DFT results

In experiments on unstrained Mg (P63/mmc), the volume is 23.79 Å³/atom (diffraction). PBE+D3 predicts that α-magnesium (+0.5% (0001) biaxial strain) has an atomic volume of 22.2 Å³ per atom. r2SCAN+rVV10 gives SiHCl3 [Pnma, no. 62] a theoretical density of 1.89 g/cc, an E_hull (compound itself excluded from the hull) of -11 meV atom⁻¹ and an E_coh of 3.36 eV/atom. the learned potential PET-MAD, at its own relaxed structure and not DFT's gives BiLi [Cmcm, no. 63] a V_0 (MLIP-relaxed structure) of 24.72 Å³ per atom, a MLIP formation energy (MLIP-relaxed structures) of -0.371 eV/atom and an energy relative to competing phases from a machine-learning potential at its own optimized geometries of 61 meV atom⁻¹. WC predicts that Pb_Tl in In2TlNaC2 [P-6m2, no. 187] (1-in-4 replacement) (remark: doubtful: it includes the strain energy of another functional's geometry) has a ΔE_sub of 0.29 eV. r2SCAN+U+rVV10 predicts that TiMgSeCl3 [P2_1/m, no. 11] has an atomic volume of 22.7 Å³ per atom. DFT (r2SCAN) predicts that Bi5K3O12 [Pm, no. 6] has a total magnetic moment per atom of 0.00 μ_B/atom. r2SCAN, for the best-conducting or the mean polarisation predicts that Mg4BaB5 [P4/mmm, no. 123] (remark: above a zero of ε1 at 5.47 eV that is too damped to count) has a lowest plasmon energy (best-conducting or mean polarization) of 13.34 eV. DFT-LDA predicts that Fe_Ni (site 2 of 2) in Ni3Co2Si10 [C2/m, no. 12] (1-in-6 replacement) has a density of states N(E) averaged over approximately E_F ± 0.4 eV of 0.238 states/eV per atom. DFT (PBEsol) predicts that Sr2PBr [R-3m, no. 166] has an electron effective mass of 0.43 m0. r2SCAN+rVV10 gives CrPSe4 [C2/m, no. 12] a theoretical density of 4.70 g/cc, an E_hull (compound itself excluded from the hull) of -40 meV atom⁻¹ and an E_coh of 3.44 eV/atom. r2SCAN linear response, mean field gives Sr3FeO5 [P4/mmm] (transition: Curie) a mean-field Curie temperature from linear-response theory of 1037 K. r2SCAN+D4 predicts that C7H4NCl [Pmm2, no. 25] has an E_f of 0.23 eV/atom.